Computed values

[r2SCAN+rVV10] Cs2KAu3Bi2 in R-3m: E above hull = 58 meV per atom, cohesive energy E_c = 2.76 eV atom⁻¹, D_calc = 7.65 g/cm3, formation energy with SOC = -0.350 eV atom⁻¹
[LAK] TiBi2FeO6 in R-3: largest local magnetic moment (spin contribution) = 3.691 Bohr magnetons
[PET-MAD-S 1.6 (machine-learned potential)] In3BAs3Sb in Pmm2: cell volume per atom = 25.3 Å3/atom
[r2SCAN] hexagonal HfCuGa in P63/mmc, no. 194: DOS(E_F) (with SOC) = 0.61 per eV per atom
[r2SCAN+rVV10 with HSE06 band edges] rhombohedral RbPrSe2 (10-14) on top of tetragonal Ca4As2O (001) (remark: 4f levels left out): valence band lineup (RbPrSe2 measured from Ca4As2O) = -0.92 eV, conduction band lineup (RbPrSe2 measured from Ca4As2O) = -0.27 eV
[HSE06] trigonal InSiTe3 in P-31m, no. 162: calculated lowest direct bandgap = 1.26 eV
[r2SCAN+rVV10] I-43d Bi4Ge3O12(100) on F-43m GaN(100): W_sep = 2.99 J m⁻², minimum interfacial distance = 1.81 angstrom
[r2SCAN+rVV10] rhombohedral ordered Sn0.25Ge0.75Te in R3m, no. 160: bulk modulus K = 34 GPa [experimental value: Sn0.25Ge0.75Te (alloy, R3m): bulk modulus 34 GPa (resonant ultrasound spectroscopy at room temperature)]
[r2SCAN] tetragonal Sr2PdPt4Si3 in P-4m2, no. 115: E_f = -0.87 eV atom⁻¹
[r2SCAN] orthorhombic MnN in Pmmn, no. 59: elastic stiffness constant C44 = 34.4 GPa, elastic stiffness constant C55 = 39.9 GPa, elastic stiffness constant C66 = 56.2 GPa
[r2SCAN+rVV10] monoclinic InSbS in C2/m, no. 12: elastic shear modulus = 11.3 GPa, modulus of elasticity = 28.4 GPa, transverse contraction ratio = 0.26, D_calc = 5.05 g/cm3, B = 18.0 GPa, universal elastic anisotropy index = 2.8
[r2SCAN + spin-orbit coupling] monoclinic Zr2TiSe6 in C2/m, no. 12, p-type conduction (remark: The undoped crystal's own electrons and holes change the coefficient by 10 μV/K or more up to 10¹⁹ per cm³ at 300 K, up to 10²⁰ at 600 K and up to 10²⁰ at 900 K, and the second set's often at heavier doping and lower temperature too. Those values hang on the gap, and on giving electrons and holes the same relaxation time. r2SCAN usually makes a gap too narrow. HSE06 gives these bands a gap of 0.47 eV): 900 K Seebeck coefficient when doped to 1e+18 carriers per cubic centimeter = 50 μV/K, 900 K Seebeck coefficient when doped to 1e+19 carriers per cubic centimeter = 59 μV/K, 900 K Seebeck coefficient when doped to 1e+20 carriers per cubic centimeter = 122 μV/K, 900 K Seebeck coefficient when doped to 1e+21 carriers per cubic centimeter = 87 μV/K
[r2SCAN] Sc6Ag4AlIn in I4/mmm: D_calc = 5.751 g/cm3, ⟨d_NN⟩ = 2.948 angstrom, a = 4.844 angstrom, c lattice constant = 20.75 angstrom, ⟨d_NN⟩ (Ag site, 8-fold coordination) = 2.956 angstrom
[r2SCAN] CeZn3 in Cmcm: D_calc = 7.25 g/cm3
[r2SCAN+rVV10] fcc Al (110)/tetragonal La2O2Te (103) interface (remark: this method failed a lab check: work of separation): W_sep = 0.918 J m⁻²
[r2SCAN] rhombohedral Sr3AgBiO6 in R-3c, no. 167: 298 K rms displacement ⟨u_c²⟩^(1/2) of oxygen atoms = 0.099 angstrom, O RMS displacement ⊥ c at 298 K = 0.104 angstrom